{"compound": "rhombohedral Y8PtAs3Se4", "space_group": "R-3m", "method": "r2SCAN", "shear modulus [GPa]": 41.8, "Young's modulus [GPa]": 106, "Poisson ratio": 0.26, "density [g/cm³]": 6.14, "hydrostatic bulk modulus [GPa]": 74.8}
{"compound": "monoclinic Dy2Fe2Si2C", "space_group": "C2/m", "method": "r2SCAN", "shear modulus [GPa]": 79.4, "Young's modulus [GPa]": 192, "Poisson ratio": 0.21, "density [g/cm³]": 7.70, "hydrostatic bulk modulus [GPa]": 109, "universal anisotropy index": 0.44}
{"compound": "orthorhombic copper niobate", "space_group": "Pbcn", "method": "r2SCAN", "shear modulus [GPa]": 67.2, "Young's modulus [GPa]": 172, "Poisson ratio": 0.28, "density [g/cm³]": 5.64, "hydrostatic bulk modulus [GPa]": 130, "universal anisotropy index": 0.15, "expt.": "CuNb2O6 (phase not stated): density = 5.6 g/cm³"}
{"compound": "rhombohedral NbFe", "space_group": "R-3m", "method": "r2SCAN", "shear modulus [GPa]": 84, "Young's modulus [GPa]": 217}
{"compound": "orthorhombic Ti3Ga2Al", "space_group": "Cmmm", "method": "r2SCAN", "shear modulus [GPa]": 80.3, "Young's modulus [GPa]": 199, "Poisson ratio": 0.24, "density [g/cm³]": 5.49, "hydrostatic bulk modulus [GPa]": 126, "universal anisotropy index": 0.62}
{"compound": "Fe3NiN", "space_group": "Pm-3m", "method": "r2SCAN", "shear modulus [GPa]": 55.2, "Young's modulus [GPa]": 152, "Poisson ratio": 0.38, "density [g/cm³]": 7.47, "hydrostatic bulk modulus [GPa]": 205, "universal anisotropy index": 0.45}
{"compound": "cubic Mn3TiTe4", "space_group": "P-43m", "method": "r2SCAN", "shear modulus [GPa]": 10, "Young's modulus [GPa]": 29}
{"compound": "hexagonal lanthanum phosphate", "space_group": "P6_222", "method": "r2SCAN", "shear modulus [GPa]": 46.0, "Young's modulus [GPa]": 119, "Poisson ratio": 0.30, "density [g/cm³]": 3.97, "hydrostatic bulk modulus [GPa]": 96.4, "universal anisotropy index": 0.38, "expt.": "LaPO4 (P21/c): shear modulus = 58 GPa (polycrystal), Young's modulus = 133 GPa (polycrystal), bulk modulus = 125 GPa (single crystal, high-pressure single-crystal X-ray diffraction); LaPO4 (monazite, P21/c): Poisson's ratio = 0.28, density = 5.08 g/cm³ (calculated from cell)"}
{"compound": "tetragonal CdInF3", "space_group": "P4/nmm", "method": "r2SCAN+rVV10", "shear modulus [GPa]": 26, "Young's modulus [GPa]": 68}
{"compound": "triclinic C9H9NO4", "space_group": "P-1", "method": "r2SCAN+rVV10", "shear modulus [GPa]": 5.5, "Young's modulus [GPa]": 14.3, "Poisson ratio": 0.31, "density [g/cm³]": 1.55, "hydrostatic bulk modulus [GPa]": 11.5, "universal anisotropy index": 3.3}
{"compound": "monoclinic La3Si2O8F", "space_group": "C2/c", "method": "r2SCAN", "shear modulus [GPa]": 44.6, "Young's modulus [GPa]": 118, "Poisson ratio": 0.33, "density [g/cm³]": 5.19, "hydrostatic bulk modulus [GPa]": 108, "universal anisotropy index": 0.35}
{"compound": "orthorhombic lutetium tritelluride", "space_group": "Cmcm", "method": "r2SCAN+rVV10", "shear modulus [GPa]": 24.6, "Young's modulus [GPa]": 63.0, "Poisson ratio": 0.28, "density [g/cm³]": 7.96, "hydrostatic bulk modulus [GPa]": 42.7, "universal anisotropy index": 2.3}
{"compound": "Co8Pd", "space_group": "I4/mmm", "method": "r2SCAN", "shear modulus [GPa]": 96.4, "Young's modulus [GPa]": 249, "Poisson ratio": 0.29, "density [g/cm³]": 9.38, "hydrostatic bulk modulus [GPa]": 199, "universal anisotropy index": 1.2}
{"compound": "Sc3RhGa3", "space_group": "C2/m", "method": "r2SCAN", "shear modulus [GPa]": 43.5, "Young's modulus [GPa]": 113, "Poisson ratio": 0.30, "density [g/cm³]": 5.64, "hydrostatic bulk modulus [GPa]": 95.0, "universal anisotropy index": 0.81}
{"compound": "orthorhombic Ba2GeSe", "space_group": "Cmcm", "method": "r2SCAN", "shear modulus [GPa]": 19, "Young's modulus [GPa]": 48}
{"compound": "rhombohedral Na2SiTeO6", "space_group": "R3", "method": "r2SCAN", "shear modulus [GPa]": 56, "Young's modulus [GPa]": 143}